Simulation summary

tetragonal Ba2HfS4 (I4/mmm), V_{Hf}[0], Hf-rich by r²SCAN+rVV10 -> change in total magnetic moment 0.0 μ_B
orthorhombic indium monobromide (InBr) (Cmcm) by r²SCAN+rVV10 -> G 9.7 GPa, Young's modulus 25.2 GPa, Poisson's ratio ν 0.30, crystal density 5.20 g cm⁻³, incompressibility K 21.3 GPa, universal anisotropy index A^U 1.5 [measured: density 4.96 g/cm³ (orthorhombic, 298 K)]
rhombohedral Sc2MgAu4Al (R-3m) by r2SCAN -> imaginary part of the interband dielectric function at 3 eV 10, imaginary part of the interband dielectric function at 5 eV 7.4
cotunnite-type SnCl2 (Pnma), started as P21/c by r²SCAN+rVV10 -> mean atomic volume 26.0 Å³ per atom [measured: volume 26.49 Å³/atom (diffraction)]